Calculated properties

Crystal  Space group  System  measured  Functional  Remark  Result
orthorhombic Ag7Ga  Fmmm, orthorhombic  -  -  OFR2  -  volume per atom 16.6 Å³ per atom
monoclinic Y2CoMnCSi2  Cm, monoclinic  uniaxial [001] strain of -2%  -  SevenNet-0 (machine-learned potential)  -  E_strained − E_unstrained 2.571 meV per atom; axial stress under uniaxial loading (tensile positive) -2.580 GPa
rhombohedral NaSr3Be3(BO3)3F4  R3m, rhombohedral  -  -  r2SCAN meta-GGA  -  V_zz(Na) -0.95 ×10²¹ V/m²; sodium electric field gradient (EFG) asymmetry parameter 0.00; modulus of the sodium nuclear quadrupole coupling e²Qq/h 2.38 MHz; highest pure quadrupole resonance frequency of sodium 1.19 MHz; V_zz(Sr) -2.21 ×10²¹ V/m²; strontium electric field gradient (EFG) asymmetry parameter 0.61
B2 YAg  -  -  bulk modulus = 70.1 GPa (single crystal, from measured single-crystal elastic constants)  r2SCAN meta-GGA  -  bulk modulus 72 GPa
monoclinic Sr3CoRuO6  C2/c, monoclinic  evaluated at temperature T = 300 K  -  r2SCAN+U  -  phononic part of the thermal conductivity for heat flow along the crystallographic a axis 3.5 W/(m·K); κ_L along b 3.0 W/(m·K); lattice thermal conductivity along the c axis 2.9 W/(m·K)
rhombohedral Y8SbAs3Te4  R-3m, rhombohedral  -  -  r2SCAN+rVV10  -  imaginary part of the interband dielectric function at 0.5 eV 11; imaginary part of the interband dielectric function at 0.75 eV 4.3; imaginary part of the interband dielectric function at 1 eV 5.5; imaginary part of the interband dielectric function at 1.25 eV 5.8; imaginary part of the interband dielectric function at 1.5 eV 3.3; imaginary part of the interband dielectric function at 2 eV 4.4
K3Mo2Cl9  P63/m  -  -  r2SCAN+U+rVV10  -  mean K Bader volume 22.2 Å3; mean Mo Bader volume 13.7 Å3; mean Cl Bader volume 30.7 Å3
hafnon (hafnium silicate)  -  complex formed by a N substitutional on O and an Y substitutional on Hf  -  r2SCAN meta-GGA  -  (0/-1) thermodynamic transition level above the valence band edge 1.23 eV; (-1/-2) thermodynamic transition level above the valence band edge 2.30 eV
monoclinic K3Na2NpO6  C2/m, monoclinic  -  -  r2SCAN meta-GGA  -  calculated E_g^dir (with SOC) 1.22 eV
rhombohedral Ta12Cr  R-3m, rhombohedral  -  -  r2SCAN meta-GGA  -  Ta 5d projected DOS at the Fermi level (states/eV per Ta atom) 0.50; Cr 3d projected DOS at the Fermi level (states/eV per Cr atom) 0.66
hexagonal TiAg3  P63/mmc, hexagonal  +1% isotropic strain within the (0001) plane  -  MACE-MPA-0 (machine-learned potential)  -  lowest zone-center optical phonon frequency (negative if imaginary) 54.80 1/cm
hexagonal TlGaSiO4  P63, hexagonal  -  -  r2SCAN meta-GGA  -  E_above_hull 0.0 meV per atom; cohesive energy per atom 5.23 eV per atom; volumetric mass density 5.64 g cm⁻³; heat of formation with spin-orbit effects included -2.209 eV per atom
Dy2O3  Ia-3  -  Dy2O3 (Ia-3): electronic permittivity = 3.42 (optical region, evaporated thin film)  r2SCAN meta-GGA  -  position of the strongest Raman peak 384 1/cm; ⟨ε_∞⟩ 3.80
trigonal Mg2Ni2Sn  P-3m1, trigonal  -  -  r2SCAN+rVV10  -  formation enthalpy -0.17 eV per atom
Ra2Ca2Bi2S  I4/mmm  -  -  r2SCAN shifted to the HSE06 gap with spin–orbit coupling  -  real part of the refractive index at 589 nm with the electric field perpendicular to c 3.66; refractive index for 589 nm light polarised parallel to the c-axis 4.19
delta-yttrium sulfide  -  -  formation enthalpy = -1180 kJ/mol (298 K)  SCAN  -  formation enthalpy -2.41 eV per atom
orthorhombic-I hafnium oxide  -  Sc substitutional on Hf  -  HSE06 hybrid DFT  -  (+1/-1) thermodynamic transition level above the valence band edge 1.06 eV; (+1/-1) thermodynamic transition level below the conduction band edge 4.91 eV
In0.125Al0.875N/AlN on Al0.625Ga0.375N(0001)  -  -  -  HSE06 with spin–orbit coupling  -  conduction band offset (AlN relative to In0.125Al0.875N) 0.819 eV; calculated energy gap of In0.125Al0.875N 4.438 eV; calculated energy gap of AlN 5.426 eV
tetragonal Rb2ZnSiTe4  I-42m, tetragonal  -  -  PBE0  -  lowest zone-center optical phonon frequency (negative if imaginary) 42.58 1/cm
monoclinic Rb2SrGeBr6  P21/c, monoclinic  -  -  r2SCAN+rVV10  -  V_zz(Rb) -1.48 ×10²¹ V/m²; rubidium electric field gradient (EFG) asymmetry parameter 0.13; modulus of the rubidium nuclear quadrupole coupling e²Qq/h 4.78 MHz; highest pure quadrupole resonance frequency of rubidium 2.39 MHz; V_zz(Sr) 0.77 ×10²¹ V/m²; strontium electric field gradient (EFG) asymmetry parameter 0.42
orthorhombic Sc3IrCu  Cmcm, orthorhombic  -  -  r2SCAN meta-GGA  -  elastic shear modulus 44.5 GPa; E-modulus 116 GPa; Poisson coefficient 0.30; volumetric mass density 6.94 g cm⁻³; K 95.5 GPa; A_U 0.29
tetragonal zinc cyanamide  I-42d, tetragonal  P substitutional on N  -  HSE06 hybrid DFT  -  (+3/+2) thermodynamic transition level above the valence band edge 0.16 eV; (+3/+2) thermodynamic transition level below the conduction band edge 4.76 eV; (+2/0) thermodynamic transition level above the valence band edge 0.84 eV; (+2/0) thermodynamic transition level below the conduction band edge 4.08 eV
MgCdSe2  I-42d  -  -  r2SCAN and r2SCAN+rVV10  -  static relative permittivity 8.0
tetragonal Sn5AsSe4  I4/m, tetragonal  -  -  r2SCAN+rVV10  -  formation enthalpy -0.35 eV per atom
monoclinic Ti6GeC3  P21/m, monoclinic  -  -  r2SCAN meta-GGA  -  V_zz(Ge) 14.4 ×10²¹ V/m²; germanium electric field gradient (EFG) asymmetry parameter 0.39; modulus of the germanium nuclear quadrupole coupling e²Qq/h 68.4 MHz; highest pure quadrupole resonance frequency of germanium 11.3 MHz
tetragonal SrLa2MgRh  P4/mmm, tetragonal  -  -  r2SCAN meta-GGA  -  NN Mg–Rh separation 2.75 Å; NN La–Rh separation 2.78 Å; NN Sr–La separation 3.91 Å
interface between Ir(111) and YVO4(110)  -  -  -  r2SCAN+rVV10  this method failed a lab check: a work of adhesion's change between two substrates  work of separation (WoS) 1.02 J m-2; adhesion work (no more than twice the surface energy of the metal) 1.02 J m-2; Young's contact angle 130 °
tetragonal ordered Ga0.75Al0.25N  I-42m, tetragonal  temperature: 300, mass of: Al, mass: 69.7  -  Boltzmann equation in PET-MAD, on a structure that the potential relaxed and DFT didn't, with Al's mass set to 69.7  -  average lattice thermal conductivity at 300 K from the Boltzmann transport equation (machine-learned potential, mass of one element changed) 186.04 W/(m·K); phonon thermal conductivity κ_ph in the best heat-conducting direction at 300 K with the mass of one atomic species altered (Boltzmann transport, machine learning interatomic potential) 191.66 W/(m·K); smallest principal value of the MLIP-based BTE lattice thermal conductivity tensor at 300 K with the mass of one element artificially altered 174.80 W/(m·K); κ_L,max/κ_L,min at 300 K with the mass of one element altered (MLIP, BTE) 1.10; directionally averaged lattice thermal conductivity of the isotopically pure crystal at 300 K from the Boltzmann transport equation using a machine-learned interatomic potential, with a modified mass for one element 242.85 W/(m·K); average phonon linewidth-to-frequency ratio at 300 K from the Boltzmann transport equation using a machine-learned potential with the mass of one element altered 0.17 %
LuN  Fm-3m  -  -  r2SCAN meta-GGA  -  binding energy per atom relative to free atoms 6.63 eV per atom
orthorhombic LaZn3As3  Pnma, orthorhombic  -  -  r2SCAN meta-GGA  -  formation enthalpy -0.72 eV per atom
YAG (YAG)  Ia-3d, cubic  N substitutional on O  -  HSE06 hybrid DFT  -  zero-phonon line for electron capture in charge state 0 3.56 eV; lattice reorganization energy λ (e⁻ capture, initial q = 0) 1.24 eV; avg. phonon energy (e⁻ capture at q = 0) 68 meV; lower limit of the Huang-Rhys parameter for electron capture at q = 0 18.3; classical activation energy for non-radiative electron capture by a centre of charge 0 1.07 eV; luminescence band maximum for radiative capture of an electron by the defect with charge 0 2.31 eV
tetragonal lanthanum oxyiodide  P4/nmm, tetragonal  evaluated at temperature T = 600 K  -  r2SCAN+rVV10  -  κ_L 2.8 W/(m·K); isotopically pure lattice thermal conductivity 2.8 W/(m·K); phonon thermal conductivity κ_ph in grains of size 100 nm 2.3 W/(m·K); lattice thermal diffusivity α_L 1.8 mm²/s; constant-volume heat capacity 1.54 MJ/(m³ K); mode-heat-capacity-weighted average anharmonic linewidth as a percentage of frequency 3.5